First-principles data

[revPBE+D3] CsSmCdSe3 (Cmcm): cell volume per atom = 32 Å³/atom [measured: volume 31.66 Å³/atom (153 K, diffraction)]
[r2SCAN] Ti2As (I4/mmm): cell volume per atom = 16 Å³/atom
[vdW-DF3-opt2] MgRu2B2 (P4/mbm): cell volume per atom = 11 Å³/atom
[r2SCAN] ordered RuSe0.5S1.5 (P2_1): cell volume per atom = 16 Å³/atom
[r2SCAN] Mn2GaC (R3m): cell volume per atom = 11 Å³/atom
[vdW-DF-cx] Ba2MgSb2 (P-3m1): cell volume per atom = 39 Å³/atom
[r2SCAN] YAgSi (P-62m): cell volume per atom = 20 Å³/atom
[r2SCAN] Mn2Co2NiPtAl2 (P-4m2): cell volume per atom = 13 Å³/atom
[LDA] HfPd2In (Fm-3m): cell volume per atom = 17 Å³/atom
[vdW-DF3-opt1] ScIrCoAl (I-4m2): cell volume per atom = 14 Å³/atom
[r2SCAN] Ba2PdScO6 (Fm-3m): cell volume per atom = 14 Å³/atom
[r2SCAN] MgNb2B6 (P6/mmm): cell volume per atom = 9 Å³/atom
[PBEsol] NiCu3 (Pmmm): cell volume per atom = 11 Å³/atom
[r2SCAN] B1 barium telluride: cell volume per atom = 44 Å³/atom [measured: volume 42.62 Å³/atom (diffraction)]
[r2SCAN] LaNiAu (C2/m): cell volume per atom = 22 Å³/atom
[r2SCAN] B2 TiRu (Pm-3m), +1.5% uniaxial strain along [111]: cell volume per atom = 15 Å³/atom [measured: unstrained TiRu (Pm-3m): volume 14.47 Å³/atom (diffraction)]
[vdW-DF3-opt1] MgRh5 (P-62m): cell volume per atom = 14 Å³/atom
[r2SCAN] Na3Sc2SbSe6 (C2/m): cell volume per atom = 24 Å³/atom
[r2SCAN+rVV10] C6H5O3N (P2_1): cell volume per atom = 9 Å³/atom [measured: volume 9.62 Å³/atom (200 K, diffraction)]
[Stillinger-Weber (force field)] ordered Cd0.25Zn0.75S0.5Te0.5 (R3m): cell volume per atom = 25 Å³/atom
[r2SCAN] La2Rh2Sn (P4/mbm): cell volume per atom = 23 Å³/atom
[PBEsol] K2InScI6 (R3): cell volume per atom = 43 Å³/atom
[rev-vdW-DF2] TaNbPtS6 (Cm): cell volume per atom = 20 Å³/atom
[LDA] sodium aluminate (I-42d): cell volume per atom = 12 Å³/atom
[LDA] AlN (R3m): cell volume per atom = 10 Å³/atom [measured: AlN (P63mc): volume 10.43 Å³/atom (diffraction)]
[SG4] Sc3RuGa2Zn3 (P-62m): cell volume per atom = 17 Å³/atom
[r2SCAN] PaFeSn (F-43m): cell volume per atom = 22 Å³/atom
[r2SCAN] KGaH2 (Cmcm): cell volume per atom = 18 Å³/atom
[PET-OMat-S (machine-learned potential)] YPdP (P63/mmc), +1% biaxial strain in the (0001) plane: cell volume per atom = 19 Å³/atom
[r2SCAN+rVV10] ZnInAlTe4 (I-4), random alloy: cell volume per atom = 32 Å³/atom
[MACE-MPA-0 (machine-learned potential)] CuAu5In2 (Pmm2): cell volume per atom = 18 Å³/atom
[r2SCAN] MgNiIn4 (Cmcm): cell volume per atom = 21 Å³/atom